Reported measurements

[measured] GdInAg2 (Fm-3m, Z = 4, diffraction): unit-cell volume = 337.9 Å³
[measured] TiFe2O5 (Cmcm, Z = 4, diffraction): unit-cell volume = 362.1 Å³
[measured] EuS (NaCl type, Fm-3m, 8 atoms per cell): unit-cell volume = 211.7 Å³
[measured] Tm2Te2S2O13 (P-1, 38 atoms per cell, 100 K, diffraction): unit-cell volume = 545.2 Å³